InNbO₄ (space group #12) | HSE06 | theoretical minimum direct band gap: 5.38 eV | theoretical energy gap including spin-orbit interaction: 5.06 eV
SrGeO₃ (space group #19) | HSE06 | theoretical minimum direct band gap: 5.42 eV | theoretical energy gap including spin-orbit interaction: 5.42 eV; vs measured: SrGeO3 (cubic perovskite, Pm-3m): smallest direct gap 3.5 eV, band gap 2.8 eV
SmOI (space group #129) | HSE06 (remark: 4f levels left out) | theoretical minimum direct band gap: 4.71 eV | theoretical energy gap including spin-orbit interaction: 4.24 eV | theoretical direct band gap with SOC: 4.37 eV
CuTiTaO5 (space group C2/m) | HSE06 | theoretical minimum direct band gap: 2.60 eV | theoretical energy gap including spin-orbit interaction: 2.20 eV
AgCd₂TeO₆ (space group #1) | HSE06 | theoretical minimum direct band gap: 1.97 eV | theoretical energy gap including spin-orbit interaction: 1.89 eV
YbBO₃ (space group #167) | HSE06 | theoretical minimum direct band gap: 4.52 eV
KMnTiCl₆ (space group #15) | HSE06 | theoretical minimum direct band gap: 2.72 eV
Rb₃Ti₂Cl₉ (space group #36) | HSE06 | theoretical minimum direct band gap: 2.47 eV
BiInTa₂O₈ (space group #2) | HSE06 | theoretical minimum direct band gap: 4.47 eV | theoretical energy gap including spin-orbit interaction: 4.30 eV | theoretical direct band gap with SOC: 4.32 eV
ordered Sn₀.₅Si₀.₅O₂ (space group #141) | r²SCAN+rVV10 | theoretical minimum direct band gap: 3.23 eV
Rb₃RhF₆ (space group #12) | HSE06 | theoretical minimum direct band gap: 4.70 eV | theoretical energy gap including spin-orbit interaction: 4.59 eV | theoretical direct band gap with SOC: 4.60 eV
K₅PoO₆ (space group #12) | HSE06 | theoretical minimum direct band gap: 0.58 eV
La₂FeSbO₇ (space group #74) | r²SCAN+U | theoretical minimum direct band gap: 2.69 eV | theoretical energy gap including spin-orbit interaction: 2.49 eV
Y₃PdO₆ (space group #148) | HSE06 | theoretical minimum direct band gap: 2.45 eV
BeZnSi₂P₄ (space group #7) | HSE06 | theoretical minimum direct band gap: 2.18 eV | mass density: 2.96 g/cm^3 | decomposition energy ΔE_d (compound minus competing phases): 18 meV/atom
Li₄FeH₆ (space group #229) | HSE06 | theoretical minimum direct band gap: 4.06 eV | theoretical energy gap including spin-orbit interaction: 3.85 eV
ilmenite AgSbO₃ (space group #148) | r²SCANh | theoretical minimum direct band gap: 1.65 eV | theoretical energy gap including spin-orbit interaction: 1.58 eV | mass density: 6.72 g/cm^3 | decomposition energy ΔE_d (compound minus competing phases): 25 meV/atom; vs measured: optical gap 2.5 eV (at room temperature, by spectroscopic ellipsometry, on a pressed pellet); AgSbO3 (Fd-3m): band gap 2.3 eV (powder, spectroscopic ellipsometry)
CsNdTa2O7 (space group P4/mmm) | HSE06 (remark: 4f levels left out) | theoretical minimum direct band gap: 3.97 eV | theoretical energy gap including spin-orbit interaction: 3.62 eV | theoretical direct band gap with SOC: 3.88 eV; vs measured: CsNdTa2O7 (phase not stated): band gap 4.4 eV (powder)
PuSnCl₅ (space group #11) | HSE06 | theoretical minimum direct band gap: 3.21 eV
BeAlRhSe₄ (space group #74) | HSE06 | theoretical minimum direct band gap: 1.79 eV
Li₃Mg₂SbO₆ (space group #12) | HSE06 | theoretical minimum direct band gap: 5.83 eV | theoretical energy gap including spin-orbit interaction: 5.70 eV | theoretical direct band gap with SOC: 5.83 eV
CsLaZnTe₃ (space group #63) | HSE06 | theoretical minimum direct band gap: 2.32 eV; vs measured: band gap 2.12 eV (orthorhombic, approximate)
Cu2MgSiSe4 (space group I-42m) | HSE06 | theoretical minimum direct band gap: 2.01 eV | theoretical energy gap including spin-orbit interaction: 1.98 eV
Fr₂FeTe₂ (space group #72) | r²SCAN+rVV10 | theoretical minimum direct band gap: 0.94 eV | theoretical energy gap including spin-orbit interaction: 0.94 eV
RaSrCrAmO₆ (space group #15) | HSE06 | theoretical minimum direct band gap: 2.34 eV
Ba₃CaRu₂O₉ (space group #164) | GW (G₀W₀@r²SCAN) | theoretical minimum direct band gap: 2.03 eV | QP weight at the VBM: 0.70 | quasiparticle weight at the conduction band minimum: 0.69
Rb₂ZrBr₄F₂ (space group #12) | HSE06 | theoretical minimum direct band gap: 3.94 eV | theoretical energy gap including spin-orbit interaction: 3.90 eV
CdSnSbP (space group #9) | HSE06 | theoretical minimum direct band gap: 0.52 eV
Sr₃CdBr₆Cl₂ (space group #12) | HSE06 | theoretical minimum direct band gap: 4.42 eV | theoretical energy gap including spin-orbit interaction: 4.34 eV
OsSbS (space group #14) | r2SCAN | theoretical minimum direct band gap: 1.44 eV | theoretical energy gap including spin-orbit interaction: 1.27 eV; vs measured: band gap 1.2 eV (thermal gap, from data above 700 K, resistivity vs temperature), band gap 1.2 eV (powder, 300 K, handbook value)
NaCaPaS₄ (space group #74) | r²SCAN+rVV10 | theoretical minimum direct band gap: 1.94 eV | theoretical energy gap including spin-orbit interaction: 1.73 eV
Na₅Hf₂F₁₃ (space group #12) | HSE06 | theoretical minimum direct band gap: 9.04 eV | theoretical energy gap including spin-orbit interaction: 9.02 eV | theoretical direct band gap with SOC: 9.04 eV